optB88-vdW run on C5H13Cl3N2Mn (space group P21) finished: net moment = 0.21 μB per atom
r²SCAN run on K2RuOF4 (space group #55) finished: net moment = 0.00 μB per atom
PBEsol+U run on Mn2P2O7 (space group P21/c) finished: net moment = 0.91 μB per atom
r2SCAN+U run on Na2CeYF8 (space group #119) finished: net moment = 0.08 μB per atom
TPSS run on Ni2SiO4 (space group Fd-3m), +3% biaxial strain in the (111) plane finished: net moment = 0.57 μB per atom
r2SCAN+rVV10 run on Bi2O2ICl (space group #99) finished: net moment = 0.00 μB per atom
HSE06+D3 run on Cs4Mg3As2S2 (space group Cccm) finished: net moment = 0.00 μB per atom
r²SCAN run on (010)-oriented BaCuCrTe3 surface (space group #11), 8.4 Å slab finished: net moment = 0.50 μB per atom
r²SCAN run on CuF3 (space group #182) finished: net moment = 0.00 μB per atom
r²SCAN run on Nb5Fe (space group #65) finished: net moment = 0.00 μB per atom
r²SCAN run on Ti3Au2In (space group #123) finished: net moment = 0.00 μB per atom
r²SCAN run on InAl3P4 (space group #215) finished: net moment = 0.00 μB per atom
r²SCAN run on Heusler Co2FeGe finished: net moment = 1.50 μB per atom [measured: saturation moment per atom = 1.385 μB (full-Heusler)]
r²SCAN run on FeCo3Ga2 (space group #164) finished: net moment = 0.00 μB per atom
r2SCAN+U+rVV10 run on Co2SbBr8 (space group #12) finished: net moment = 0.00 μB per atom
HSE03 run on WVSe2Te2 (space group P3m1) finished: net moment = 0.17 μB per atom
r²SCAN run on La2Fe5B4 (space group #12) finished: net moment = 0.92 μB per atom
LDA run on CoPtMn (space group Imm2) (remark: doubtful) finished: net moment = 0.22 μB per atom
r²SCAN run on CoUSe3 (space group #62) finished: net moment = 0.60 μB per atom
optB86b-vdW run on Fe3CoMnNi (space group #99), -1.6% (001) biaxial strain finished: net moment = 1.76 μB per atom
r2SCAN+rVV10 run on V3PdSb3 (space group #1) finished: net moment = 0.00 μB per atom
r²SCAN run on CeFeCo (space group Imma) finished: net moment = 0.71 μB per atom
HISS run on Cr3FeS4 (space group I-42m), on the lattice of Cu3FeS4 finished: net moment = 1.75 μB per atom
r2SCAN+U run on TlCoF5 (space group C2/c) finished: net moment = 0.00 μB per atom
r2SCAN+U run on AmVSi2O7 (space group #5) finished: net moment = 0.73 μB per atom
r2SCAN+rVV10 run on MgBe2Se3 (space group Cc) finished: net moment = 0.00 μB per atom
LDA run on HoPo (space group I4/mmm), +3% biaxial strain in the (001) plane finished: net moment = 0.00 μB per atom
HSE06+D3 run on MnPo (space group #216) finished: net moment = 0.00 μB per atom
PBEsol run on CoCrCl6 (space group #148) finished: net moment = 0.12 μB per atom
PBEsol+SOC run on CsVTe2 (space group #15) finished: net moment = 0.50 μB per atom
HISS run on AmBr2 (space group P21/c) finished: net moment = 2.33 μB per atom
r²SCAN run on SrVF6 (space group R-3m) finished: net moment = 0.12 μB per atom